DFT results

Q: What does r²SCAN give for GaAl4PSb4 (space group R3m)?
A: The hole effective mass (harmonic mean over directions) is 0.186 m_e.

Task: estimate the r2SCAN+rVV10 result for melt-quenched amorphous Hf0.61Ta0.17Zr0.17Pb0.05O2.04 (remark: a learned potential made the glass).
Answer: mass density (ρ) 8.45 g/cm3

Q: What does r2SCAN+U give for MgMn5Cr(PO4)6 (space group No. 1)?
A: The μ_Cr is -2.38 μB.

Q: What does HSE06+SOC give for electrons in MgZr2O5 (space group Cmcm)?
A: The maximum power factor per unit relaxation time (PF/τ) at room temperature is 7.4 ×10¹⁰ W/(m K² s), the maximum power factor per unit relaxation time (PF/τ) at 600 K is 18 ×10¹⁰ W/(m K² s) and the maximum power factor per unit relaxation time (PF/τ) at 900 K is 26 ×10¹⁰ W/(m K² s).

Q: What does HSE give for a defect pair of substitutional Sr on the Hf site and substitutional Ga on the Hf site (Sr(Hf)–Ga(Hf)) in ordered Hf0.5Zr0.5O2 (space group No. 7) (ordered alloy structure)?
A: The association energy (EF = Ev + Eg/2, energy released on pairing) is 0.06 eV.

Task: estimate the r²SCAN result for BaYFe2O5 (space group P4/mmm).
Answer: antiferromagnetic ordering temperature 570 K, mean-field transition temperature TMF 893 K, bandwidth of the spin-wave dispersion 151 meV, max. magnon speed 28 km s⁻¹ and spin-wave velocity along the slowest direction 22 km s⁻¹
Experiment gives BaYFe2O5 (P4/mmm) a Néel temperature of 425 K.

Task: estimate the RPBE result for Ag2GeS3 (space group No. 36).
Answer: theoretical smallest valence-to-conduction band separation at the same k-point 0.64 eV
Measurements on Ag2GeS3 (Cmc21) find a smallest direct gap of 2.13 eV (powder, UV-vis diffuse reflectance).

Task: estimate the r2SCAN+rVV10, against HSE06's band edges result for substitutional K on the Cd site (K(Cd)) in ordered Cd0.875Zn0.125Te (space group No. 216).
Answer: acceptor ionization energy 0.55 eV, ionisation energy of the defect's deepest level with respect to the closer band edge 0.55 eV, defect-related photoluminescence (PL) peak energy 0.84 eV and defect capture barrier Eb (classical) 0.81 eV